DFT results

BLYP run on LiLa2O3H (Immm), (010) surface, 7.5 Å film (remark: doubtful: it includes the strain energy of another functional's geometry) finished: surface energy γ = 0.70 J/m^2
r2SCAN+U run on iseite (Mn₂Mo₃O₈) finished: ratio of bulk modulus to shear modulus = 2.73, longitudinal speed of sound = 6.66 km/s, shear-wave speed c_s = 3.31 km/s, average sound velocity = 3.71 km/s, Debye temperature = 489 K, lower limit of lattice thermal conductivity = 1.4 W m-1 K-1
DFT-r2SCAN run on KLa2PtO5 (P4/mbm) finished: ab-plane effective electron mass = 10 m₀, electron effective mass along c = 6.4 m₀
DFT-r2SCAN run on Ir₄Ga₈B (I4₁/acd, No. 142) finished: absorptive part ε_2 of the interband dielectric function averaged from 800 to 2500 nm = 12
DFT-r2SCAN run on K2NiF4-type Ba₂RuO₄ finished: enthalpy of formation = -2.30 eV per atom
DFT-r2SCAN run on Ba2Pd4AuGe3 (P-4m2) finished: DOS at E_F with SOC = 0.50 per eV per atom
PET-OMat-S (machine-learned potential) run on RbMgBiBr₆ (P312, No. 149) (remark: without LO-TO splitting) finished: ω_max(Γ) = 225 cm⁻¹
r2SCAN+U run on Na₃Fe₅O₉ (C2/c, No. 15) finished: enthalpy of formation = -1.76 eV per atom
MACE-MPA-0 (machine-learned potential) run on GaTaO₄ (Cmmm, No. 65) finished: bulk elastic modulus = 173 GPa
DFT-r2SCAN run on K₃Ta₂AsS₁₁ (010) (Cc, No. 9), top layer S, then 2 K finished: S surface-atom displacement along the outward normal, referenced to the slab center = 0.09 angstrom
DFT-PBEsol run on Cu₂GeO₃ (Cc, No. 9) finished: bulk elastic modulus = 75 GPa
r2SCAN+U+rVV10 run on Sn₂MoF₈ (P1̄, No. 2) finished: mean atomic spin moment of molybdenum including its induced spin density = 2 μB
r2SCAN+U run on Sr2NiTeO6 (P21/c) finished: V/N = 12.4 Å³/atom [observed: Sr2NiTeO6 (C2/m): volume 12.34 Å³/atom (diffraction)]
SCAN+rVV10 run on ZrHfZn₄ (F4̄3m, No. 216), constrained to the ZrTiZn₄ lattice finished: density of states within about 0.2 eV of the Fermi energy = 1.130 states/eV per atom
DFT-r2SCAN run on Ta3SiC2 (P63/mmc), interstitial O finished: binding energy for single-O insertion = 2.41 eV, relaxation volume of one O interstitial = 6.6 Å³, total magnetic moment of the cell with one extra O atom relative to the pristine cell = 0.00 μB
r2SCAN and PBEsol+U run on Cu2CoSnS4 (I-42m) finished: highest polar LO phonon frequency = 345 cm⁻¹